Calculated properties

Crystal	Symmetry	System	Method	Remark	Result	experimental value
Ga4N3P	Pm, monoclinic	in the Al4N3P lattice	PET-MAD-S 1.6+D3(BJ) (machine-learned potential)	-	lowest ω_opt(Γ) (< 0 if imaginary) 104.7 1/cm	-
kyawthuite (bismuth antimonate)	C2/c, monoclinic	-	r²SCANh	-	calculated minimum direct band gap 4.36 eV	-
Cs3Cd2Cl7	I4/mmm	-	PBEsol	-	lowest ω_opt(Γ) (< 0 if imaginary) 27.42 1/cm; ⟨ε∞⟩ 3.217; static refractive index n(0) averaged over directions 1.794; birefringence n∥ − n⊥ relative to the optic axis -0.028	-
Ba2YFeO5	P21/c	-	r²SCAN+U	-	elastic tensor component C11 123 GPa; elastic tensor component C12 47.1 GPa; elastic tensor component C13 58.0 GPa; elastic tensor component C22 172 GPa; elastic tensor component C23 57.2 GPa; elastic tensor component C33 145 GPa	-
1T-vanadium disulfide	P-3m1, trigonal	neutral Va(V) defect, V-rich limit	r²SCAN+rVV10	-	ΔEf without atomic relaxation 5.64 eV; net magnetic moment change Δμ -2.8 μB	-
Ta5W4	I4/mmm, tetragonal	-	r2SCAN	metallic, and in good metals electrons carry most of the heat	Pugh's ratio B/G 3.35; compressional wave velocity 4.39 km/s; transverse speed of sound 2.03 km/s; average elastic wave velocity vm 2.28 km/s; T_Debye 264 K; glass limit of κ_lat 0.71 W/m-K	-
TbZnSn	P63/mmc	(0001) surface, ending in Zn over Sn	r2SCAN	-	WF 4.74 eV	-
LiNbO3-type magnesium titanate	R3c, rhombohedral	-	AM05	doubtful	me* 1.84 m0	-
ζ-Fe2N-type ditungsten carbide	-	dilute Ti(W) defect	r2SCAN	with a chemical potential of 0.0 eV for the replaced atom	E_sol relative to the pure solute element -1.99 eV	-
SrPdCr2O8	P-3	-	r²SCAN shifted to the HSE06 gap	-	calculated offset of the absorption onset above the band gap 0.39 eV; energy at which direct absorption first reaches 10 per micrometre 3.03 eV; 589 nm absorption coefficient due to k-conserving transitions 0.00 per μm; ideal solar conversion efficiency of a 0.5 micron thick PV cell without phonon-assisted absorption 5.0 %	-
Ba2TiSnS6	R-3	-	HSE06	-	calculated E_gap 0.94 eV	-
GaRuO4	P2_1/c, monoclinic	-	GW (G0W0@r²SCAN)	-	quasiparticle residue at the top of the valence band 0.68; CBM quasiparticle weight Z 0.69	-
BaAlH4I	C2/m	-	r2SCAN	-	E_above_hull 28 meV/atom; cohesive energy 2.98 eV per atom; crystal density 3.46 g/cm³; ΔHf (incl. SOC) -0.656 eV per atom	-
Fe2PdAu	P4/mmm	-	r2SCAN	-	CIELAB lightness 82; CIE a* 2; CIELAB b* 9; CIE 1976 a,b chroma 9	-
Ag4HgGe2S7	Cc, monoclinic	La(Hg) defect	HSE06	further charges may be stable	trap level Et − Ev (+1/−1) 1.54 eV; trap depth Ec − Et (+1/−1) 0.09 eV	-
CdIn4Sb4Se	R3m, rhombohedral	evaluated at temperature T = 600 K	r²SCAN+rVV10	-	a-axis lattice thermal conductivity of a single 100 nm grain 1.8 W/m-K; phonon thermal conductivity in the b direction inside one 100 nm grain 1.8 W/m-K; c-axis κph within one 100 nm crystallite 1.4 W/m-K	-
Y2Au2Bi	P4/mbm, tetragonal	-	PET-OMat-S (machine-learned potential)	-	bulk elastic modulus 73 GPa	-
CsNa2Be6(BO3)5	C2, monoclinic	-	r2SCAN	signs depend on the cell's orientation	r22 -0.32 pm/V; r43 0.27 pm/V; r32 0.22 pm/V; r61 -0.21 pm/V; r63 0.16 pm/V; r52 0.14 pm/V	-
RaIF	P4/nmm, tetragonal	-	r²SCAN+rVV10	-	bulk elastic modulus 35 GPa	-
ramsdellite titanium dioxide	Pnma, orthorhombic	ε_biax = +1% in the (100) plane	HSE06	-	calculated Eg (direct) 4.233 eV; strain energy 1.721 meV/atom; average in-plane stress (tensile positive) 2.405 GPa	unstrained TiO2 (anatase, I41/amd): smallest direct gap 3.98 eV (experiment quoted from earlier work)
Mo2Sn3Sb	Fmm2, orthorhombic	-	BEEF-vdW	-	electronic DOS in a window of about ±0.2 eV centered on the Fermi energy 0.526 states/eV per atom	-
Y4NO3	Pm-3m, cubic	-	r2SCAN	-	electron-phonon resistivity at 300 K 23.8 micro-ohm cm	-
Ca4Cu3Zn2P5	P6_3/mmc, hexagonal	holes	HSE06 with spin–orbit coupling	-	absolute Seebeck coefficient S(T = 300 K) at doping level N = 1e+18 cm⁻³ 425 uV/K; absolute Seebeck coefficient S(T = 300 K) at doping level N = 1e+19 cm⁻³ 232 uV/K; absolute Seebeck coefficient S(T = 300 K) at doping level N = 1e+20 cm⁻³ 59 uV/K	-
ZrNbNi6	P-6m2, hexagonal	-	r2SCAN	-	atomic volume 12.4 A^3/atom	-
rhombohedral BiI3	R-3	Ni on Bi's site	r²SCAN+rVV10 with HSE06 band edges	-	FWHM at room temperature of the luminescence from electron capture by a centre of charge 0 0.39 eV	-
CaYCr2O8	F222, orthorhombic	-	r²SCAN+U	-	rate of change of the band gap with pressure 2.2 meV/GPa; calculated band gap volume deformation potential -0.25 eV; calculated volume deformation potential of the minimum direct band gap 0.51 eV; d ln μ/d ln V of the magnetic moment μ 0.20; inverse volume compressibility 110 GPa	-
K2Co3S4	Fmmm, orthorhombic	-	HSE06	-	calculated E_gap 2.41 eV	-
Sr2ZnAl2	Immm	-	r2SCAN	-	⟨q_Bader⟩(Sr) 1.24 e; ⟨q_Bader⟩(Zn) -1.31 e; ⟨q_Bader⟩(Al) -0.58 e	-
magnesium hexafluorotitanate (MgTiF6)	R-3, rhombohedral	evaluated at temperature T = 600 K	r2SCAN	-	50% thermal conductivity accumulation frequency at 100 nm grain size 107 1/cm; 90% thermal conductivity accumulation frequency at 100 nm grain size 397 1/cm	-
TaOBr3	C2/m	-	HSE06	-	calculated minimum direct band gap 3.42 eV; calculated energy gap including spin-orbit interaction 3.27 eV; calculated SOC-corrected minimum direct gap 3.27 eV	-
RbCsBr2	R-3m, rhombohedral	-	r²SCAN+SOC	-	formation energy per atom -2.10 eV per atom	-
CaMg2Ga2N4	Cm, monoclinic	-	r2SCAN	-	minimum Ga–N interatomic distance 1.91 Å; minimum Mg–N interatomic distance 2.01 Å; minimum Ca–N interatomic distance 2.58 Å	-